We ran HSE06 on In$_8$As$_7$P (F$\bar{4}$3m, cubic) and found that its theoretical bandgap energy is 0.53 eV. We ran r²SCAN on chalcopyrite MgSnP$_2$ and found that its frequency of the highest phonon mode is 388 1/cm, its frequency of the uppermost LO branch as q → 0 is 388 1/cm, its ⟨ω$_{ph}$⟩ is 232 1/cm, its Debye characteristic temperature from the first moment of the phonon spectrum is 446 K, its maximum phonon gap is 7 1/cm and its zero-point energy correction is 43.2 meV/atom. When Hf$_2$CoAl$_3$ (P6$_3$/mmc, hexagonal) is calculated with PBEsol+DMFT, the largest persistent d-electron local moment in the paramagnet is 0.450 μB, the largest unscreened (instantaneous) d-shell local moment is 1.474 μB and the mass enhancement m*/m is 1.245. When CuCdGaS$_3$ (Cm, monoclinic) is calculated with r²SCAN, the wavenumber of the most intense infrared band is 241 1/cm, the absolute infrared intensity of the most intense band is 431 km/mol, the total integrated IR intensity is 1537 km/mol and the highest polar LO phonon frequency is 389 1/cm. When GdPtP (P$\bar{6}$m2, hexagonal) is calculated with r²SCAN, the interband imaginary permittivity ε″ at 0.5 eV is 14, the interband imaginary permittivity ε″ at 0.75 eV is 20, the interband imaginary permittivity ε″ at 1 eV is 12, the interband imaginary permittivity ε″ at 1.25 eV is 8.7, the interband imaginary permittivity ε″ at 1.5 eV is 13 and the interband imaginary permittivity ε″ at 2 eV is 16. We ran r2SCAN+rVV10 shifted to the HSE06 gap on Rb$_3$Tl$_4$Cl$_8$ (C2/m, monoclinic) and found that its static refractive index n(0) is 1.86, its optical dielectric constant is 3.47, its real part of the complex refractive index at 589 nm is 1.86, its static electronic birefringence is 0.043, its birefringence at 589 nm is 0.111 and its E$_{onset}$ (direct absorption, α = 1/μm) is 1.02 eV. When p-type carriers in MgGa$_2$Se$_2$S$_2$ (R$\bar{3}$m, rhombohedral) is calculated with r2SCAN with spin–orbit coupling, the S (600 K, doping 1e+18 cm⁻³) is 743 uV/K, the S (600 K, doping 1e+19 cm⁻³) is 545 uV/K, the S (600 K, doping 1e+20 cm⁻³) is 348 uV/K and the S (600 K, doping 1e+21 cm⁻³) is 156 uV/K. We ran r²SCAN on ScZrTi (P$\bar{3}$m1, trigonal) and found that its plasma frequency is 2.94 eV, its Fermi-surface rms average of v$_F$ is 3.07 ×10⁵ m/s, its ρλ is 18.6 ×10⁻¹⁶ Ω m², its min. plasma freq. is 1.85 eV, its Drude plasma energy (maximum over directions) is 3.36 eV and its figure of merit ρλ along the optimal transport axis is 14.5 ×10⁻¹⁶ Ω m². We ran r²SCAN on CaAuGa$_4$ (Cmcm, orthorhombic) and found that its distance between the nearest gold and gallium atoms is 2.56 Å, its minimum Ga–Ga interatomic distance is 2.69 Å and its distance between the nearest calcium and gallium atoms is 2.87 Å. When alpha-titanium nitride bromide (evaluated at temperature T = 600 K) is calculated with r2SCAN+rVV10, the phonon frequency below which 50% of the heat is carried for a grain size of 100 nm is 118 1/cm and the phonon frequency below which 90% of the heat is carried for a grain size of 100 nm is 529 1/cm. We ran EAM (force field) on NiPd$_5$ (P$\bar{6}$2m, hexagonal) and found that its mean atomic volume is 14.3 A^3/atom. We ran r2SCAN with HSE06 band edges on carbon on the antimony site (C$_{\mathrm{Sb}}$) in Ga$_2$SbP (I$\bar{4}$2d, tetragonal) and found that its E(-/0) - E$_{VBM}$ is 0.03 eV and its E$_{CBM}$ - E(-/0) is 1.57 eV. When NpRh$_2$Ge$_2$ (I4/mmm, tetragonal) is calculated with r²SCAN, the mean Bader effective charge Q$_B$ of Np is 1.53 e, the mean Bader effective charge Q$_B$ of Rh is -0.63 e and the mean Bader effective charge Q$_B$ of Ge is -0.14 e. We ran r²SCAN on KLiCd$_3$O$_4$ (Cm, monoclinic) and found that its energy above the convex hull is 1 meV/atom, its cohesive energy per atom is 3.28 eV per atom and its volumetric mass density is 5.49 g/cm^3. When the 119Sn Mössbauer parameters of Pt$_2$InSn (Pmmn, orthorhombic) is calculated with r²SCAN, the Sn Mössbauer isomer shift with respect to CaSnO$_3$ or SnO$_2$ is 1.76 mm/s, the electric quadrupole splitting at the tin nucleus is -0.57 mm/s, the principal component of the electric field gradient at the tin site is 6.88 ×10²¹ V/m² and the (V$_{xx}$ − V$_{yy}$)/V$_{zz}$ at the Sn site is 0.18. We ran r²SCAN on Na$_3$Tl$_3$SnO$_8$ (R$\bar{3}$m, rhombohedral) and found that its energy above the convex hull is 22 meV/atom, its cohesive energy per atom is 3.70 eV per atom, its volumetric mass density is 7.29 g/cm^3 and its formation energy with SOC is -1.311 eV per atom. When WMn$_8$Ru$_3$ (P3m1, trigonal) is calculated with r²SCAN, the ρ × λ (worst axis) is 53.4 ×10⁻¹⁶ Ω m². We ran PBEsol on MgLaCu$_2$Ge$_2$ (P$\bar{3}$m1, trigonal) and found that its theoretical bandgap energy is 0.00 eV. When chromium germanium carbide MAX phase (P6$_3$/mmc, hexagonal) is calculated with r2SCAN, Reuss's bound at 300 K, the bulk modulus B$_0$ is 112 GPa. As measured, it has a bulk modulus of 182 GPa (MAX phase). When Sr0.5Pb0.5TiO3/PbTiO3 on Sr0.5Pb0.5TiO3(001) is calculated with a dielectric-dependent hybrid with spin–orbit coupling (remark: this method failed a lab check: barrier for electrons), the conduction-band edge of the second layer above that of the first layer is -0.0876 eV. We ran r2SCAN with HSE06 band edges on germanium on the cadmium site (Ge$_{\mathrm{Cd}}$) in Cd$_2$GeSiP$_4$ (I$\bar{4}$, tetragonal) (Wyckoff site 2a, x = 0, y = 0, z = 0) and found that its ZPL position for hole capture by a center of charge 0 is 1.14 eV, its reorganisation energy λ for hole capture by a centre of charge 0 is 0.30 eV, its ⟨ħω⟩ (h⁺ capture, initial q = 0) is 29 meV, its Huang–Rhys factor (lower bound) for hole capture in the 0 charge state is 10.3, its classical nonradiative hole-trapping barrier (defect charge 0 before capture) is 0.58 eV and its photoluminescence peak energy for radiative recombination of a valence-band hole with the defect in charge state 0 is 0.84 eV. When MgAu$_5$ (C2/m, monoclinic) is calculated with r²SCAN, the mean atomic volume is 17.4 A^3/atom. When InAlP2 (R3m) (+1% biaxial strain in the (11-20) plane) is calculated with HLE17, the theoretical lowest direct bandgap is 1.667 eV. Measurements on Al0.5In0.5P (alloy, F-43m) find a smallest direct gap of 2.69 eV (film, 5 K). When L11 AuCu is calculated with EAM (force field), the mean atomic volume is 14.7 A^3/atom. In the lab, AuCu (P4/mmm) shows a volume of 14.39 Å³/atom (diffraction).